DFT results

With PBEsol+D3(BJ), we obtain for K$_2$Te (space group Fm$\bar{3}$m) an atomic volume of 41 A^3/atom. Measurements on K2Te (Fm-3m) find a volume of 45.15 Å³/atom (diffraction).

Calculations on rucklidgeite (Bi$_2$PbTe$_4$) with rev-vdW-DF2 yield an atomic volume of 34 A^3/atom.

With r²SCAN, we obtain for KCa4(BO3)3 (space group Amm2) an atomic volume of 12 A^3/atom. In the lab, KCa4(BO3)3 (Ama2) shows a volume of 11.73 Å³/atom (296 K, diffraction).

Calculations on Mo$_6$PbS$_8$ Chevrel phase with r²SCAN yield an atomic volume of 19 A^3/atom. In experiments on Mo6PbS8 (R-3), the volume is 18.63 Å³/atom (diffraction).

Calculations on 3R-CaSi$_2$ (space group R$\bar{3}$m) (uniaxial [11$\bar{2}$0] strain of +1.2%) with PBEsol yield an atomic volume of 22 A^3/atom. In the lab, unstrained CaSi2 (P-3m1) shows a volume of 22.25 Å³/atom (diffraction).

Calculations on Ni$_3$Pd$_3$FeV (space group P$\bar{4}$m2) with MACE-MPA-0 (machine-learned potential) yield an atomic volume of 13 A^3/atom.

Calculations on CaSiP2 (space group I-42d) with r²SCAN+rVV10 yield an atomic volume of 21 A^3/atom.

Calculations on TlBiS2 (space group R-3m) (at 2 GPa) with LDA yield an atomic volume of 24 A^3/atom. Experiment gives TlBiS2 (R-3m) at ambient pressure a volume of 26.59 Å³/atom (295 K, diffraction).

Calculations on NiAuF6 (space group R-3) with HSE06 yield an atomic volume of 13 A^3/atom.

Calculations on ReCuSr$_2$O$_6$ (space group I4/m) with r²SCANh yield an atomic volume of 13 A^3/atom.

Calculations on Rh3Tl2Pb (space group P6/mmm) with PBEsol yield an atomic volume of 20 A^3/atom.

With PBE, we obtain for AuLiO$_2$ (space group Pmna) an atomic volume of 12 A^3/atom.

With r²SCAN+rVV10, we obtain for NaCl-type SnSe an atomic volume of 27 A^3/atom. In experiments on it, the volume is 27.27 Å³/atom (diffraction).

With r²SCAN+rVV10, we obtain for SCl$_2$Br$_2$ (space group P2/c) an atomic volume of 29 A^3/atom.

Calculations on PbCdY (space group F$\bar{4}$3m) with LDA yield an atomic volume of 27 A^3/atom.

With r²SCAN, we obtain for Re$_4$Hf$_9$B (space group P6$_3$/mmc) an atomic volume of 19 A^3/atom.

Calculations on Ca3PbSn2 (space group Cmcm) with r²SCAN yield an atomic volume of 31 A^3/atom.

Calculations on Re$_3$Se$_4$Cl (space group P$\bar{1}$) with r²SCAN+rVV10 yield an atomic volume of 22 A^3/atom.

With PBE+D3, we obtain for CaF$_2$ (space group Fm$\bar{3}$m) an atomic volume of 14 A^3/atom. Experiment gives it a volume of 13.59 Å³/atom (diffraction).

Calculations on AlLaGe (space group I4$_1$md) with r²SCAN yield an atomic volume of 24 A^3/atom. Measurements on AlLaGe (I41md) find a volume of 23.23 Å³/atom (diffraction).

Calculations on Eu$_2$HClF$_2$ (space group Pmn2$_1$) with r²SCAN yield an atomic volume of 17 A^3/atom.

With r²SCAN+rVV10, we obtain for CaTiO2(OH)2 (space group Fdd2) an atomic volume of 9 A^3/atom.

Calculations on PbHg3Br5 (space group I4/mmm) with r²SCAN+rVV10 yield an atomic volume of 31 A^3/atom.

Calculations on Ti$_2$HfBa$_3$O$_9$ (space group Cm) ((001) biaxial strain, ε = -0.75%) with PBEsol yield an atomic volume of 13 A^3/atom.